With r²SCAN, we obtain for CaZnGe2O6 (space group C2/c) a theoretical band gap E_g of 3.66 eV.

Calculations on CeCrBO5 (space group C2/c) with HSE06 yield a theoretical band gap E_g of 1.96 eV.

With HISS, we obtain for BaPbO2 (space group P4/mmm) (at the lattice parameters of BaCaO2) a theoretical band gap E_g of 1.28 eV.

Calculations on PdCu2Zn3 (space group P4/mmm) with PBEsol yield a theoretical band gap E_g of 0.00 eV.

Calculations on MoNi8 (space group I4/mmm) with HSE06 yield a theoretical band gap E_g of 0.00 eV.

Experimentally, AgCNS (C2/c) has a band gap of 3.4 eV (powder, nanostructure, diffuse reflectance). Calculations on orthorhombic AgCNS with HLE17 yield a theoretical band gap E_g of 3.80 eV.

With GW (G₀W₀@HSE06), we obtain for antifluorite rubidium(I) oxide (space group Fm-3m) (P = 1.5 GPa) a theoretical band gap E_g of 3.46 eV.

Calculations on LaTiC (space group Pmmn) with HSE06 yield a theoretical band gap E_g of 0.00 eV.

With HSE06, we obtain for BaP2 (space group Pc) a theoretical band gap E_g of 1.12 eV.

With HSE06, we obtain for C13H14O6 (space group P-1) a theoretical band gap E_g of 4.40 eV.

With HSE06, we obtain for Cs2UO2Se2 (space group C2/m) a theoretical band gap E_g of 2.31 eV.

Calculations on Mg3LiAg2 (space group P4/mmm) with HSE06 yield a theoretical band gap E_g of 0.00 eV.